DFT results

crystal & symmetry & theory & remark & result & observed \\
\hline
beta-silicon nitride & - & hybrid DFT (HSE06) & - & calculated VBM–CBM gap 5.79 eV & Si3N4 (amorphous): band gap = 5.0 eV (298 K) \\
HgSbS2 & R-3m & DFT (PBEsol) & - & N(E) within ~0.2 eV of E_F 0.483 states/eV per atom; mean carrier speed at the Fermi energy 6.754 10⁵ m/s & - \\
tetragonal In6HoNa & P4/mmm & PBEsol, Reuss's bound at 300 K & - & PBEsol Reuss bulk modulus K_R at 300 K 41.5 GPa & - \\
Ba4Se3O & Pm-3m & DFT (PBEsol) & - & speed of sound (shear waves, polycrystal) 2.209 km/s; Debye temperature derived from elastic moduli 229.1 K & - \\
cubic CuBa2LiH6 & Fm-3m & hybrid DFT (HSE06) & - & calculated smallest valence-to-conduction band separation at the same k-point 2.06 eV; crystallographic density D_x 4.69 g cm⁻³; energy above the convex hull of competing phases 27 meV/atom & - \\
Sr2Mn3As2O2 & I4/mmm & DFT (r2SCAN) & - & crystallographic density D_x 5.45 g cm⁻³; energy above the convex hull of competing phases -48 meV/atom; atomization energy per atom 4.41 eV/atom; DOS at E_F 0.27 per eV per atom & - \\
tetragonal PtRb2O & P4/mmm & hybrid DFT (HSE06) & - & calculated smallest valence-to-conduction band separation at the same k-point 1.28 eV; crystallographic density D_x 4.94 g cm⁻³ & - \\
trigonal caesium oxide & P-3m1 & HSE06+D3 & - & calculated VBM–CBM gap 2.36 eV & Cs2O (R-3m): band gap = 2.0 eV \\
hexagonal Co5Fe3Ti4 & P-6m2 & DFT (r2SCAN) & - & atomic volume 12.8 A^3/atom & - \\
TaV2B6 & R-3m & revTPSS & doubtful: it includes the strain energy of another functional's geometry & ΔH_mix relative to TaB2 (P6/mmm) and VB2 (P6/mmm) 22.30 meV/atom & - \\
La2O2Se & P-3m1 & DFT (r2SCAN) & - & r2SCAN electronic dielectric constant 5.16 & - \\
rhombohedral AlBN2 & R3m & PET-OMAD-S (machine-learned potential) & - & atomic volume 8.2 A^3/atom & - \\
fluorite cerium dioxide & - & LAK & - & atomic volume 13.8 A^3/atom & volume = 13.18 Å³/atom (298 K, diffraction) \\
tetragonal RuMg2 & I4/mmm & DFT (r2SCAN) & - & crystallographic density D_x 5.02 g cm⁻³; energy above the convex hull of competing phases 185 meV/atom; atomization energy per atom 3.17 eV/atom; DOS at E_F 0.75 per eV per atom & - \\
Cs2MnBr5 & P4/mmm & r²SCAN+U+rVV10 & - & highest magnetic moment on any atom 4.00 Bohr magnetons; μ_0M 0.00 T; energy change from FM to the most stable non-FM ordering -22 meV per magnetic atom & - \\
CrMnAs & P4/nmm & DFT (r2SCAN) & - & crystallographic density D_x 6.25 g cm⁻³; atomization energy per atom 3.49 eV/atom; DOS at E_F 0.16 per eV per atom & - \\
orthorhombic GaInBeF4 & Pnma & hybrid DFT (HSE06) & - & calculated smallest valence-to-conduction band separation at the same k-point 3.02 eV & - \\
tetragonal Cu3Se2 & P-421m & DFT (r2SCAN) & - & formation energy -0.19 eV/atom & formation enthalpy = -98.9 kJ/mol (powder, 298.15 K, calorimetry) \\
scheelite-type rubidium pertechnetate & I41/a & hybrid DFT (HSE06) & - & calculated VBM–CBM gap 4.93 eV & - \\
zinc-blende boron phosphide & F-43m & DFT (PBEsol) & - & atomic volume 11.5 A^3/atom & volume = 11.68 Å³/atom (diffraction) \\
CsCl-type GaRu & - & PET-MAD-S 1.6 (machine-learned potential) & - & atomic volume 13.5 A^3/atom & volume = 13.64 Å³/atom (diffraction) \\
YPtGe & Imm2 & DFT (r2SCAN) & - & atomic volume 19.5 A^3/atom & - \\
Cu4In3Sn & Pmm2 & PET-OMat-S (machine-learned potential) & - & lowest zone-centre optic mode frequency (negative when imaginary) 46.50 cm^-1 & - \\
orthorhombic SnCu3Se2S2 & Pmn21 & DFT (PBE) & - & crystallographic density D_x 5.17 g cm⁻³; energy above the convex hull of competing phases -4 meV/atom; atomization energy per atom 3.44 eV/atom; DOS at E_F 0.46 per eV per atom & - \\